| Compound | Functional | Calculated widest DOS gap near the Fermi level EF [eV] | Calculated energy separation between the highest filled and lowest empty states [eV] | experimental value |
|---|---|---|---|---|
| powellite (calcium molybdate) | B1WC | 4.980 | 4.980 | band gap 3.87 eV (powder, optical band gap) |